Computed values

Q: What does r²SCAN+rVV10 give for BeSnF4 in P21/m?
A: The average volume per atom is 13.8 Å^3/atom.

Task: estimate the r²SCAN with HSE06 band edges result for Li on Sr's site in Sr3SbBO3 in P63/mmc (site 4f at 1/3 2/3 0.61) (remark: further charges may be stable).
Answer: ZPL energy for electron capture by the 0 charge state 1.90 eV, reorganisation energy λ for electron capture by a centre of charge 0 0.42 eV, average vibrational quantum for electron capture by a centre of charge 0 36 meV, Huang–Rhys factor (lower bound) for electron capture in the 0 charge state 11.8, classical barrier for nonradiative electron capture in the 0 charge state 1.28 eV and PL band maximum ħω_max for radiative capture of a CBM electron in charge state 0 1.48 eV

Experimentally, TlGaS2 (C2/c) has a refractive index of 2.51 (in the basal plane, 300 K, Wemple-DiDomenico fit to the index from reflection and transmission).
Task: estimate the r²SCAN+rVV10 shifted to the HSE06 gap result for monoclinic thallium gallium sulfide in C2/c.
Answer: refractive index n_a at 589 nm 2.68, n_b(589 nm) 2.68 and refractive index n for 589 nm light polarised normal to (001) 2.80

Q: What does r²SCAN give for PrCr2Al20 in Fd-3m (remark: 4f moments left out)?
A: The volume dependence of the magnetic moment, ∂ln m/∂ln V is 3.01 and the bulk modulus (K) is 91.4 GPa.

Q: What does LDA give for WCu3 in Immm?
A: The electronic DOS in a window of about ±0.4 eV centered on the Fermi energy is 0.631 states/eV per atom.

Q: What does MACE-MPA-0 (machine-learned potential) give for Ge4STe3 in R3m?
A: The heat of formation is -0.14 eV atom⁻¹.

Q: What does r²SCAN give for the bismuth cobalt selenide BiCoSe in P213?
A: The heat of formation is -0.12 eV atom⁻¹.

Task: estimate the r²SCAN result for SrAlB3O7 in Cmme.
Answer: V_zz at the Sr nucleus 9.65 ×10²¹ V/m², asymmetry parameter of the electric field gradient at Sr 0.55, absolute value of the nuclear quadrupole coupling constant of strontium 71.2 MHz, highest NQR transition frequency for Sr 11.6 MHz, V_zz at the Al nucleus -4.17 ×10²¹ V/m² and asymmetry parameter of the electric field gradient at Al 0.44

Q: What does r²SCAN give for BaY6Si3B6O24F2 in P3m1?
A: The elastic tensor component C11 is 301 GPa, the elastic tensor component C12 is 107 GPa, the elastic tensor component C13 is 84.5 GPa, the elastic tensor component C33 is 215 GPa, the elastic tensor component C44 is 50.7 GPa and the elastic tensor component C14 is -7.4 GPa.

Task: estimate the PBEsol result for ordered PbS0.4Se0.6 in I4/mmm (+3% biaxial strain parallel to (001)).
Answer: average volume per atom 28.9 Å^3/atom

Task: estimate the r²SCAN result for intermetallic Y6Rh2Bi in Immm.
Answer: Bader partial charge averaged over Y sites 1.17 e, Bader partial charge averaged over Rh sites -2.53 e and Bader partial charge averaged over Bi sites -1.99 e

Q: What does r²SCAN give for silver antimony selenide in R-3m?
A: The 4d orbital population per Ag atom (occupied states) is 9.9, the silver 4d band centre (filled states only, Fermi level at zero) is -4.10 eV, the 5s orbital population per Sb atom (occupied states) is 1.9, the antimony 5s band centre (filled states only, Fermi level at zero) is -8.91 eV, the 5p orbital population per Sb atom (occupied states) is 2.4 and the 4p orbital population per Se atom (occupied states) is 4.6.

Q: What does r²SCAN give for the gold niobium vanadium sulfide Au2NbVS4 in P-6m2?
A: The intraband plasma frequency is 0.40 eV, the rms band velocity at the Fermi level is 1.85 ×10⁵ m/s, the product of resistivity and mean free path is 623 ×10⁻¹⁶ Ω m², the min. plasma freq. is 0.39 eV, the maximum plasma frequency is 0.42 eV and the resistivity–mean free path product along the best axis is 614 ×10⁻¹⁶ Ω m².

Experiment gives La2CoMnO6 (double perovskite, P21/c) a Curie temperature of 230 K.
Q: What does r²SCAN+U give for lanthanum cobalt manganite in C2/m?
A: The magnetic Curie temperature is 289 K, the mean-field ordering temperature is 404 K, the Curie-Weiss temperature θ_CW is 403 K, the magnon bandwidth W is 140 meV, the magnon stiffness is 169 meV Å² and the exchange stiffness coefficient is 3.5 pJ/m.

Measurements on Al2O3 (R-3c) find an electronic permittivity of 3.1 (single crystal, 300 K). Measurements on Al2O3 (sapphire, R-3c) find a refractive index of 1.76 (birefringent) and a size of the birefringence of 0.008 (single crystal, at 1053 nm).
Q: What does HSE06 give for aluminium oxide in Pbcn?
A: The ion-clamped dielectric constant is 3.17, the optical refractive index is 1.78, the birefringence Δn is 0.003, the reflectance R (hν < E_g) is 0.079 and the α_el is 4.17 Å³ per formula unit.

Q: What does PET-MAD-S 1.6 (machine-learned potential) give for Li2HgSiSe2Te2 in Fmm2 (applied [010]–[100] shear of +1.2%)?
A: The wavenumber of the lowest-lying optical phonon at the Brillouin zone centre (negative if imaginary) is 27.25 cm-1.

Task: estimate the r²SCAN result for silver permanganate in P21/c.
Answer: hole mass 4° off the a-axis 0.89 m0, hole effective mass along the b axis 2.7 m0 and hole mass 4° off the ab-plane normal 8.0 m0

Q: What does r²SCAN give for NaGaS2 in I-42d?
A: The VB1–VB2 splitting is 0.42 eV.

Task: estimate the PBEsol result for CaZnSbH in R-3m.
Answer: wavenumber of the lowest-lying optical phonon at the Brillouin zone centre (negative if imaginary) 61.93 cm-1

Q: What does HISS give for intermetallic VCu in Pm-3m (remark: without LO-TO splitting)?
A: The top zone-centre optical mode is 234 cm-1.

Task: estimate the r²SCAN result for the erbium tin germanide ErSnGe in Cmcm.
Answer: Er 5d partial density of states at the Fermi level per eV per Er atom 0.49, Sn 5s partial density of states at the Fermi level per eV per Sn atom 0.035, Sn 5p partial density of states at the Fermi level per eV per Sn atom 0.37, Ge 4s partial density of states at the Fermi level per eV per Ge atom 0.026 and Ge 4p partial density of states at the Fermi level per eV per Ge atom 0.22

Q: What does r²SCAN give for intermetallic Ta4Ru5Ga in P4/mmm?
A: The net magnetization is 0.07 μB/atom.

Task: estimate the r²SCAN+rVV10 result for Sn2SiSe4 in P21/m.
Answer: calculated smallest direct gap including spin–orbit coupling (SOC) 1.26 eV

Task: estimate the PET-OMat-S (machine-learned potential) result for UNiP2 in P4/nmm.
Answer: C44 86.06 GPa, Poisson's ratio (Voigt–Reuss–Hill average) 0.266, v_L (polycrystal) 4.995 km s⁻¹, transverse sound velocity v_t of the polycrystalline aggregate 2.821 km s⁻¹ and elastic-constant Debye temperature T_D 372.2 K